First-principles data

formula; space group; case; expt.; functional; remark; result
Pd3GeBi2; Cmc2_1; -; -; r2SCAN; -; "mean Bader charge (Pd) -0.38 e; mean Bader charge (Ge) 0.32 e; mean Bader charge (Bi) 0.41 e"
Cu2Nd4O7; C2/m; conduction electrons; -; HSE06; -; "highest power factor over relaxation time (300 K) 8.9 ×10¹⁰ W/(m K² s); highest power factor over relaxation time (600 K) 23 ×10¹⁰ W/(m K² s); highest power factor over relaxation time (900 K) 40 ×10¹⁰ W/(m K² s)"
GdNi; Cmcm; -; -; r2SCAN; -; "electrons per atom (filled shells, Gd 5d) 2.2; band centre from the Fermi level (filled shells, Gd 5d) -2.09 eV; electrons per atom (filled shells, Gd 4f) 7.0; band centre from the Fermi level (filled shells, Gd 4f) -5.16 eV; electrons per atom (filled shells, Ni 3d) 8.9; band centre from the Fermi level (filled shells, Ni 3d) -1.88 eV"
orthorhombic Ag8SiS6; -; -; volume 19.59 Å³/atom (diffraction); PBE; it relaxed far from the starting structure; volume 20.6 Å³/atom
Au2ZnGeS4; I-42m; -; -; r2SCAN; -; formation energy -0.29 eV/atom
PtPdSr(011) surface; Imma; terminated by Pd over Sr; -; r2SCAN; -; work function 2.95 eV
beta-NaFeO2-type LISe; -; Li_In, in the growth environment that most promotes this defect; -; r2SCAN+rVV10 with HSE06 band edges; -; "formation energy with Fermi level at valence band top (charge 0) 1.66 eV; formation energy with Fermi level at valence band top (charge -1) 2.62 eV; formation energy with Fermi level at valence band top (charge -2) 4.05 eV"
Ag2PdSnF8; P-1; -; -; r2SCAN; -; "elastic constant (C11) 32.1 GPa; elastic constant (C12) 26.7 GPa; elastic constant (C13) 26.2 GPa; elastic constant (C22) 42.3 GPa; elastic constant (C23) 33.6 GPa; elastic constant (C33) 79.9 GPa"
CuPt3; R-3m; -; -; r2SCAN; -; "interband ε2 (3 eV) 11; interband ε2 (5 eV) 4.7"
Be3SrO4; P-62c; -; -; r2SCAN; -; "electron density of states mass 0.51 m_e; effective density of conduction states at 300 K 9.1e+18 per cm³; distance to the next conduction band 0.57 eV; hole mass 2.0 m_e; hole density of states mass 3.3 m_e; effective density of valence states at 300 K 1.5e+20 per cm³"
PdMoHf6; I4/mmm; -; -; r2SCAN; -; formation energy -0.15 eV/atom
ordered HgS0.25Se0.75; Pmmm; -; -; PBEsol; -; lowest optical phonon at the zone centre (negative if imaginary) -70.69 cm⁻¹